Computed values

[GGA-PBEsol] rhombohedral CuLa₂Si (#160) (remark: without LO-TO splitting): highest Γ-point phonon frequency = 306 cm⁻¹
[HSE] WC-type MoP, +2.4% uniaxial strain along [1-100] (remark: without LO-TO splitting): highest Γ-point phonon frequency = 420 cm⁻¹; vs expt.: unstrained MoP (P-6m2): highest zone-centre phonon = 409 cm⁻¹ (single crystal, Raman at room temperature)
[r²SCAN] Cu(NO3)2 (Pmn21) (remark: without LO-TO splitting): highest Γ-point phonon frequency = 1529 cm⁻¹
[r²SCAN] BaPdO3 (P63cm) (remark: without LO-TO splitting): highest Γ-point phonon frequency = 602 cm⁻¹
[PET-MAD-S 1.6 (machine-learned potential)] orthorhombic InTlF₂ (#38) (remark: without LO-TO splitting): highest Γ-point phonon frequency = 264 cm⁻¹
[HSEsol] monoclinic GaLaTe₂ (#11) (remark: without LO-TO splitting): highest Γ-point phonon frequency = 193 cm⁻¹
[GGA-PBEsol] AlSbO4 (P3121), on the lattice of AlAsO4 (remark: without LO-TO splitting): highest Γ-point phonon frequency = 908 cm⁻¹
[GGA-PBEsol] KSeO2H (P21/m), on the lattice of KSeO2F (remark: without LO-TO splitting): highest Γ-point phonon frequency = 1847 cm⁻¹
[r²SCAN] NaLa(SO4)2 (P-1) (remark: without LO-TO splitting): highest Γ-point phonon frequency = 1174 cm⁻¹
[GGA-PBEsol] orthorhombic Ni₄CoMn (#25) (remark: without LO-TO splitting): highest Γ-point phonon frequency = 286 cm⁻¹
[GGA-PBEsol] tetragonal Ni₄Ta₃ (#139) (remark: without LO-TO splitting): highest Γ-point phonon frequency = 246 cm⁻¹
[DFT-LDA] SbRh3 (Pm-3m) (remark: without LO-TO splitting): highest Γ-point phonon frequency = 237 cm⁻¹
[r²SCAN] orthorhombic GaSm₃O₆ (#36) (remark: without LO-TO splitting): highest Γ-point phonon frequency = 661 cm⁻¹
[BLYP] rock-salt SrS (Fm-3m) (remark: without LO-TO splitting): highest Γ-point phonon frequency = 161 cm⁻¹; vs expt.: zone-centre TO phonon = 185 cm⁻¹
[GGA-PBEsol] tetragonal Al₄Ba (#139), +0.75% biaxial strain in the (001) plane (remark: without LO-TO splitting): highest Γ-point phonon frequency = 341 cm⁻¹
[r²SCAN] Ti2FePd9 (P4/mmm) (remark: without LO-TO splitting): highest Γ-point phonon frequency = 240 cm⁻¹
[GGA-PBEsol] monoclinic Mg₃Te₂S (#9), +1.5% biaxial strain in the (001) plane, other dimensions held (remark: without LO-TO splitting): highest Γ-point phonon frequency = 302 cm⁻¹
[GGA-PBEsol] monoclinic Ag₅YBa₂S₆ (#12), -0.5% biaxial strain in the (010) plane (remark: without LO-TO splitting): highest Γ-point phonon frequency = 332 cm⁻¹
[r²SCAN] orthorhombic GaInCu₂Se₂S₂ (#42) (remark: without LO-TO splitting): highest Γ-point phonon frequency = 329 cm⁻¹
[PET-MAD-S 1.6 (machine-learned potential)] monoclinic PbZnCu₂O₄ (#12) (remark: without LO-TO splitting): highest Γ-point phonon frequency = 630 cm⁻¹
[r²SCAN+D3(BJ)] orthorhombic VNO₂F₆ (#65), at 4 GPa (remark: without LO-TO splitting): highest Γ-point phonon frequency = 2463 cm⁻¹
[GGA-PBEsol] Sc2In2AlN5 (R-3m) (remark: without LO-TO splitting): highest Γ-point phonon frequency = 660 cm⁻¹
[HSEsol] trigonal BaSi2 (P-3m1), +1.5% biaxial strain in the (10-10) plane (remark: without LO-TO splitting): highest Γ-point phonon frequency = 419 cm⁻¹; vs expt.: BaSi2 (orthorhombic, Pnma): highest zone-centre phonon = 486 cm⁻¹ (film, Raman microscopy)
[GGA-PBEsol] cubic ZnO₂ (#205), -4.5% biaxial strain in the (001) plane, other dimensions held (remark: without LO-TO splitting): highest Γ-point phonon frequency = 920 cm⁻¹
[GGA-PBEsol] orthorhombic SnTi₃ (#63) (remark: without LO-TO splitting): highest Γ-point phonon frequency = 282 cm⁻¹
[PET-OMAD-S (machine-learned potential)] cubic MoTa (#227) (remark: without LO-TO splitting): highest Γ-point phonon frequency = 236 cm⁻¹
[PET-OMat-S (machine-learned potential)] Ta4N3 (I4/mmm), +0.8% uniaxial strain along [001] (remark: without LO-TO splitting): highest Γ-point phonon frequency = 606 cm⁻¹
[rVV10] ScAs3Te6 (R3m) (remark: without LO-TO splitting): highest Γ-point phonon frequency = 234 cm⁻¹
[PET-OMat-S (machine-learned potential)] SrBaAs (I4/mmm) (remark: without LO-TO splitting): highest Γ-point phonon frequency = 151 cm⁻¹
[HSE] full-Heusler SnNi₂Ti (remark: without LO-TO splitting): highest Γ-point phonon frequency = 225 cm⁻¹
[PET-OMat-S (machine-learned potential)] tetragonal ZnLiKSe₂ (#119) (remark: without LO-TO splitting): highest Γ-point phonon frequency = 360 cm⁻¹
[MACE-MPA-0 (machine-learned potential)] monoclinic BiBa₂AsO₂Te₃ (#8) (remark: without LO-TO splitting): highest Γ-point phonon frequency = 663 cm⁻¹